DFT results

* AuPS4 (P-1): r2SCAN+rVV10 d_NN(P–S) 2.04 Å, d_NN(Au–S) 2.35 Å
* Cu2Ag5 (C2/m): N12 density of states within about 0.2 eV of the Fermi energy 0.262 states/eV per atom
* IrGd3 (Pnma), 193Ir Mössbauer spectrum: DFT (r2SCAN) Ir isomer shift relative to Ir metal 2.83 mm/s
* GaLa2N3 (C2/c), nitrogen self-interstitial: r2SCAN with HSE06 band edges (remark: further charges may be stable) unpaired electron number in the q = +3 state 0.00, unpaired electron number in the q = +1 state 2, unpaired electron number in the q = -1 state 0.00, unpaired electron number in the q = -3 state 0.00
* V2Lu (P6/mmm): DFT (PBEsol) stiffness matrix element C13 86.24 GPa, stiffness matrix element C33 144.5 GPa, stiffness matrix element C44 31.55 GPa, Hill-averaged Poisson ratio 0.354, v_L (polycrystal) 4.280 km/s, shear sound speed (polycrystalline) 2.037 km/s
* Ca6N2Te3 (R-3c), interstitial hydrogen: the study of a defect in DD-RSH-CAM (on r2SCAN+rVV10's structures) DD-RSH-CAM acceptor transition level of the defect relative to the valence band maximum 2.46 eV, distance of the deepest charge transition level from the closer band edge, calculated with DD-RSH-CAM 0.82 eV, depth of the hydrogen interstitial donor level below the conduction band edge, from DD-RSH-CAM 0.82 eV
* CoMn2B2 (Cmmm): r2SCAN+DMFT at 600 K with a fixed double counting, paramagnetic DMFT spectral gap in the paramagnetic state 0.0 eV, largest single-axis instantaneous local moment from dynamical mean-field theory 2.34 μB, local magnetic moment at long times in dynamical mean-field theory 1.38 μB
* Al2NiAu2Zr3Mg (Amm2): hybrid DFT (HSE06) density of states within about 0.2 eV of the Fermi energy 0.455 states/eV per atom
* Fe3Nb (R-3m): DFT (r2SCAN) nearest-neighbour spacing d(Fe–Fe) 2.40 Å, d_NN(Nb–Fe) 2.76 Å
* TaMnSe3 (P2_1/m), under an applied pressure of 1 GPa: rVV10 density of states within about 0.2 eV of the Fermi energy 0.533 states/eV per atom, maximum atom-resolved spin moment 3.136 μB
* Pt2LiNa3O6 (C2/m): DFT (r2SCAN) energy above the convex hull 0.0 meV per atom, atomisation energy per atom 4.17 eV per atom, mass density 7.28 g/cm³, E_form (SOC) -1.413 eV per atom
* Al4NiCoRu2(100) surface (I4/mmm), thickness t = 10.4 Å: HISS work function 4.85 eV
* SnIn4S4 (Pa-3): DFT (r2SCAN) mean atomic volume 27.4 A^3/atom
* Ni3Hf (R-3m): r2SCAN+SOC (remark: The undoped crystal's own electrons and holes change the coefficient by 10 μV/K or more up to 10²¹ per cm³ at 300 K, up to 10²¹ at 600 K and up to 10²¹ at 900 K, and the second set's often at heavier doping and lower temperature too. Those values, of which some even have their sign reversed, hang on the overlap, and on giving electrons and holes the same relaxation time. HSE06 gives these bands no gap) ratio of a-axis electrical conductivity to relaxation time at 300 K without doping 77 ×10¹⁸ per Ω m s, ratio of a-axis electrical conductivity to relaxation time at 600 K without doping 81 ×10¹⁸ per Ω m s, ratio of a-axis electrical conductivity to relaxation time at 900 K without doping 85 ×10¹⁸ per Ω m s, undoped conductivity σ along lattice vector c divided by scattering time τ at 300 K 110 ×10¹⁸ per Ω m s, undoped conductivity σ along lattice vector c divided by scattering time τ at 600 K 110 ×10¹⁸ per Ω m s, undoped conductivity σ along lattice vector c divided by scattering time τ at 900 K 110 ×10¹⁸ per Ω m s
* Be2Cd3STe4 (Cm): DFT (r2SCAN) computed direct gap E_g,dir 1.613 eV
* AlNbTi2C (P4/mmm): DFT (r2SCAN) absorptive part ε_2 of the interband dielectric function averaged from 800 to 2500 nm 35
* EuHBr (P4/nmm): DFT (PBEsol) stiffness matrix element C13 30.49 GPa, stiffness matrix element C33 46.70 GPa, stiffness matrix element C44 31.79 GPa, maximum atom-resolved spin moment 6.721 μB, Hill-averaged Poisson ratio 0.241
* Al2GaBiSe6 (C2/c): r2SCAN+rVV10 shifted to the HSE06 gap computed offset of the absorption onset above the band gap 0.14 eV, lowest photon energy with direct absorption coefficient α_dir ≥ 10 μm⁻¹ 3.19 eV, direct absorption coefficient at 589 nm 0.00 per μm, maximum theoretical PV efficiency for a 0.5-micrometer-thick absorber (direct absorption only) 8.3 %
* argon (Fm-3m), under an applied pressure of 4 GPa: rVV10 m_e* 0.47 m₀ [expt.: Ar (solid, Fm-3m) at ambient pressure: electron mass 0.5 m_e (from Wannier series of Xe impurity, impurity exciton spectra)]
* PtPdScY (F-43m): DFT (r2SCAN) mean atoms-in-molecules (AIM) charge on Y 1.72 e, mean atoms-in-molecules (AIM) charge on Sc 1.62 e, mean atoms-in-molecules (AIM) charge on Pd -1.36 e, mean atoms-in-molecules (AIM) charge on Pt -1.98 e
* θ-alumina (C2/m), silicon–hydrogen complex (Si_{Al}–H_{i}): hybrid DFT (HSE06) (remark: at or just beyond a band edge in HSE06) (2-/0) CTL above the VBM 6.72 eV, (2-/0) CTL below the CBM -0.16 eV
* ZrScS3 (P-6c2): DFT (r2SCAN) imaginary part of the interband dielectric function at 3 eV 4.8, imaginary part of the interband dielectric function at 5 eV 6.5
* Ru5MoW2Ta2 (P2/m): r2SCAN+rVV10 density of states within about 0.4 eV of the Fermi energy 0.598 states/eV per atom
* RhMnTi4 (P4/mmm): DFT (r2SCAN) ρ × λ (worst axis) 89.9 ×10⁻¹⁶ Ω m²
* BiSr4AsO (I4mm), holes: HSE06+SOC 600 K Seebeck coefficient when doped to 1e+18 carriers per cubic centimeter 510 uV/K, 600 K Seebeck coefficient when doped to 1e+19 carriers per cubic centimeter 313 uV/K, 600 K Seebeck coefficient when doped to 1e+20 carriers per cubic centimeter 128 uV/K, 600 K Seebeck coefficient when doped to 1e+21 carriers per cubic centimeter 48 uV/K
* a-Ti0.7Nb0.3O1.56N0.39/GaN heterojunction: r2SCAN with hybrid band edges (remark: a learned potential made the glass) ΔE_v (hole barrier) 0.177 eV
* NiFeCr4S8 (F-43m): DFT (r2SCAN) mean atomic volume 17.2 A^3/atom
* non-crystalline 53SnO2·31ZnO·16WO3: r2SCAN+rVV10 (remark: a learned potential made the glass) ρ 6.348 g/cm³, modulus of elasticity 93.845 GPa, average cation coordination 5.297, average nearest-neighbor bond length 2.014 Å, ΔE_f -1.811 eV per atom
* RhCuNa2O4 (P2/m): DFT (r2SCAN) net magnetization 0.25 Bohr magnetons per atom
* YbMgNiH4 (P213): DFT (r2SCAN) mean atomic volume 10.3 A^3/atom
* Pd2Y7S2 (Imm2): DFT (r2SCAN) number of electrons per f.u. not assigned to any atom 0.35
* fcc Ir (Fm-3m): DFT (r2SCAN) density of states within about 0.2 eV of the Fermi energy 0.890 states/eV per atom, ⟨v_F⟩ 8.088 10⁵ m/s, free-carrier plasma energy averaged over all directions 10.78 eV, direction-averaged ρλ 3.740 10⁻¹⁶ Ω m² [expt.: Ir (Fm-3m): product of resistivity and mean free path 3.8 10⁻¹⁶ Ω m² (film, 295 K, by Fuchs' model, Fuchs-Sondheimer fit of resistivity against thickness)]